rhombohedral BaSr₃In₃ [R3̄m, #166] / r²SCAN (remark: metallic, and in good metals electrons carry most of the heat) / Pugh's ratio B/G 1.67 / longitudinal speed of sound 3.13 km s⁻¹ / transverse sound velocity 1.81 km s⁻¹ / average sound velocity 2.01 km s⁻¹ / ΘD 176 K / amorphous limit of the lattice thermal conductivity 0.32 W/m-K
orthorhombic GeSbSe [Pnna, #52] / r²SCAN+rVV10 / Ge 4s orbital occupancy per atom 1.4 / occupied Ge 4s band centre relative to the VBM -8.79 eV / Ge 4p orbital occupancy per atom 2.4 / Sb 5s orbital occupancy per atom 1.7 / occupied Sb 5s band centre relative to the VBM -8.43 eV / Sb 5p orbital occupancy per atom 3.1
(011) orthorhombic InAs₃O₉ surface [Pna2₁, #33] / r²SCAN / γ_surf 0.55 J/m^2
monoclinic K₂TlCrCl₆ [P2₁/c, #14] / r²SCAN+U+rVV10 / largest local spin moment inside an integration sphere 2.76 μ_B / relative energy of the lowest-lying non-altermagnetic spin structure (lowest altermagnet taken as zero) -0.3 meV per magnetic atom
K2Cd2OSe2 [C2/m], +1.5% biaxial strain in the (010) plane / SevenNet-0 (machine-learned potential) / wavenumber of the lowest-lying optical phonon at the Brillouin zone centre (negative if imaginary) 57.31 cm^-1
tetragonal Co₂Ni₉Zn [P4/mmm, #123] / r²SCAN / calculated energy gap 0.00 eV
InAlS3 [P61] / r²SCAN shifted to the HSE06 gap / long-wavelength refractive index 2.26 / optical permittivity ε_opt 5.13 / refractive index at a wavelength of 589 nm 2.37 / long-wavelength refractive-index anisotropy 0.012 / birefringence Δn at 589 nm 0.011 / Abbe's number 16
2H-CuFeO₂ / r²SCAN+U / average volume per atom 11.4 Å^3/atom; vs lab value: volume = 11.42 Å³/atom (diffraction)